Calculated properties

Calculations on Hf2SnC (R3m) with r²SCAN yield a bare intraband plasma frequency ħω_p of 5.30 eV, a smallest principal value of unscreened ħω_p of 3.14 eV, a lowest plasmon excitation energy of 17.41 eV, a fraction of incident sunlight absorbed by an opaque specimen of 46 %, a visible light transmittance of a 10 nm film of 28 % and a hyperbolic spectral bandwidth Δ(ħω) of 0.00 eV. With MACE-MPA-0 (machine-learned potential), we obtain for SnGe3Pb6 (I-4m2, No. 119) a lowest zone-centre optic mode frequency (negative when imaginary) of 17.24 cm-1. With r²SCAN, we obtain for WMoRhPt (Pmmm) a color coordinate L* of 83, a redness (a*) of -1, a colour coordinate b* of 1 and a C*_ab of 1. With GGA-PBEsol, we obtain for ScTi2Cr3 (P4/mmm, No. 123) (+2.4% biaxial strain in the (001) plane) (remark: doubtful) a mean atomic volume of 15 Å^3/atom. With r²SCAN, we obtain for TaPd(001) (P4/nmm, No. 129) an electron work function of 4.9 eV. With r2SCAN+U, we obtain for Ba2SrPuO6 (P2_1/c, No. 14) a V_zz(Ba) of -7.99 ×10²¹ V/m², a η_Q(Ba) of 0.10, an abs(C_Q) for Ba of 45.6 MHz, a highest zero-field quadrupole resonance frequency of the Ba nuclei of 22.8 MHz, a V_zz(Sr) of 1.56 ×10²¹ V/m² and a η_Q(Sr) of 0.41. With r2SCAN+rVV10, we obtain for PbAl2ZrO6(11-20) (P-3m1, No. 164) (5.2 Å film) a calculated E_gap of 2.0 eV. Calculations on CsYHgSe3 (Cmcm, No. 63) (on the r2SCAN+rVV10 structure) with G₀W₀@r2SCAN yield a calculated E_gap of 2.9 eV. Experimentally, it has a band gap of 2.54 eV (single crystal, (001) face, single-crystal optical absorption). Calculations on PbBi2O4 (I4/mmm, No. 139) with optB86b-vdW yield a ρ_calc of 9.09 g/cm3. Calculations on Eu3TiO6 (Cmc21) with r²SCAN yield an average Bader charge of Eu of 1.94 e, an average Bader charge of Ti of 2.17 e and an average Bader charge of O of -1.33 e. Calculations on Be2ZnCdS4 (Pc, No. 7) (on the lattice of Be2ZnCdSe4) with GGA-PBEsol yield a lowest zone-centre optic mode frequency (negative when imaginary) of 67.87 cm-1. Calculations on Pb6SSeTe4 (P3m1, No. 156) with LDA yield a ΔE_f of -0.4 eV/atom.